First-principles data

compound & symmetry & case & functional & remark & result & observed \\
\hline
melt-quenched amorphous silicon-nitrogen (76 at.% Si and 24 at.% N, density 2.463 g/cm³) & - & - & r²SCAN+rVV10 & a learned potential made the glass & harmonic c$_V$ at 500 K 0.875 kJ/(kg K); harmonic c$_V$ at 600 K 0.911 kJ/(kg K) & - \\
K$_3$PmCl$_6$ & P2$_1$/c & - & r²SCAN+rVV10 & 4f levels left out & ΔE$_{hull}$ 41 meV/atom; ρ$_{calc}$ 2.56 g cm⁻³ & - \\
ordered Mg$_{0.25}$Zn$_{0.75}$Sb & P2$_1$ & temperature: 900, bands: hse06, carriers: holes, doping: 19 & r²SCAN's bands fitted to HSE06's (with spin-orbit coupling) & - & band gap used in the calculation (HSE06 with spin-orbit coupling) 0.62 eV & - \\
BiSnSbO$_6$ & P-31c & Si$_{\mathrm{Sb}}$ & r²SCAN with HSE06 band edges & further charges may be stable & zero-phonon line for electron capture in charge state 0 2.85 eV; Franck–Condon shift for electron capture at charge 0 1.31 eV; average phonon energy for electron capture in charge state 0 59 meV; Huang–Rhys factor (lower bound) for electron capture in the 0 charge state 22.3; classical CC-diagram barrier to nonradiative electron trapping by a defect of charge 0 0.45 eV; PL band maximum ħω_max for radiative capture of a CBM electron in charge state 0 1.53 eV & - \\
ZnGeP$_2$ & Fdd2 & - & SevenNet-l3i5 (machine-learned potential) & - & cell volume per atom 20.5 Å3/atom & ZnGeP2 (I-42d): volume 20.05 Å³/atom (diffraction) \\
melt-quenched amorphous germanium-oxygen (33.3 at.% Ge and 66.7 at.% O) & - & Li$_{\mathrm{i}}$, site average & HSE06 & this method missed its lab check; a learned potential made the glass & vertical trap level above the valence band edge for q = 0 → +1 2.66 eV; vertical charge transition level below the CBM, charge 0 to +1 2.57 eV & - \\
InGa5N3As3 & P3m1 & - & r2SCAN & - & E$_f$ -0.08 eV per atom & - \\
LaAuCd$_2$ & Cmcm & - & r2SCAN & - & zz component of the La electric-field-gradient tensor in its principal axis system 8.70 ×10²¹ V/m²; modulus of the lanthanum nuclear quadrupole coupling e²Qq/h 43.4 MHz; highest La NQR frequency 9.28 MHz; zz component of the Cd electric-field-gradient tensor in its principal axis system -4.28 ×10²¹ V/m²; Cd quadrupolar asymmetry parameter η$_Q$ 0.10 & - \\
V4InC2Sb & P-6m2 & (11-20) surface, 6.1 Å film & HISS & - & calculated bandgap energy 0.00 eV & - \\
InAsS$_3$ & Cmc2$_1$ & Mg$_{\mathrm{In}}$ & HSE06 & - & acceptor ionization energy (0/-) 0.01 eV; trap depth E$_c$ − E$_t$ (0/-) 1.49 eV & - \\
Ba2TaWO6 & Fm-3m & - & r²SCAN+U shifted to the HSE06 gap & - & static refractive index n(0) 2.50; electronic contribution to the dielectric constant 6.26; n(589 nm) 3.38; direct absorption edge (α = 1 μm⁻¹) 2.17 eV; calculated absorption threshold measured from the band-gap energy 1.40 eV; direct absorption edge (α = 10 μm⁻¹) 2.27 eV & - \\
CrSbS$_4$ & C2/m & - & r²SCAN+rVV10 & - & hole DOS effective mass 2.8 mₑ; 300 K effective density of valence-band states N$_V$ 1.2e+20 cm^-3; valence-band separation E$_{v1}$ − E$_{v2}$ within the VBM spin channel 0.10 eV & - \\
GdIr2Si2 & P4/nmm & - & r2SCAN & - & density of states at the Fermi level 0.41 per eV per atom & - \\
Mg$_2$PN$_3$ & Cmc2$_1$ & (100) in-plane biaxial strain of +2% & HSE06 & - & calculated bandgap energy 4.86 eV & unstrained Mg2PN3 (Cmc21): band gap 5.0 eV (powder, diffuse reflectance) \\
CuSF & C2/m & - & r²SCAN+D3(BJ)-ATM & - & DOS within ~0.4 eV of E$_F$ 0.498 states/eV per atom & - \\
ScTiW2C4 & P-3m1 & - & r2SCAN & - & cell volume per atom 10.6 Å3/atom & - \\
Ba$_3$Ga$_2$Al$_4$ & C2/m & - & r2SCAN & - & bare Drude plasma energy 2.80 eV; lowest principal unscreened plasma frequency 1.95 eV; lowest plasmon energy 10.53 eV; solar energy absorption of an opaque layer 51 %; luminous transmittance of a 10 nm thick film 28 %; width of the hyperbolic region 0.00 eV & - \\
La$_2$Cu$_7$Zn$_3$ & P2/m & - & r2SCAN & - & width of the hyperbolic region 0.00 eV; absorptive part ε$_2$ of the interband dielectric function averaged from 800 to 2500 nm 47 & - \\
LiNiAcF$_6$ & P312 & - & r²SCAN+U & - & E$_f$ -3.44 eV per atom & - \\
Ti$_3$O$_5$(SeO$_3$) & P1 & - & r2SCAN & - & E$_f$ -2.59 eV per atom & - \\
Na$_4$IrO$_5$ & I4 & - & r2SCAN & - & calculated min. direct gap 0.89 eV & - \\
C$_{10}$H$_{12}$N$_2$O$_4$Zn & P2/c & - & r²SCAN+rVV10 & - & C$_{11}$ 37.6 GPa; C$_{12}$ 15.0 GPa; C$_{13}$ 22.5 GPa; C$_{22}$ 27.3 GPa; C$_{23}$ 20.3 GPa; C$_{33}$ 27.1 GPa & - \\
Pb$_2$Pu$_2$O$_7$ & Cm & - & r²SCAN+U & - & occupation n_5f per Pu atom 4.7; VBM-referenced center of mass of the occupied Pu 5f partial DOS -1.97 eV; occupation n_2p per O atom 4.7; VBM-referenced center of mass of the occupied O 2p partial DOS -2.74 eV & - \\
CaRhF$_6$ & P312 & - & r2SCAN & - & calculated bandgap energy 0.45 eV & - \\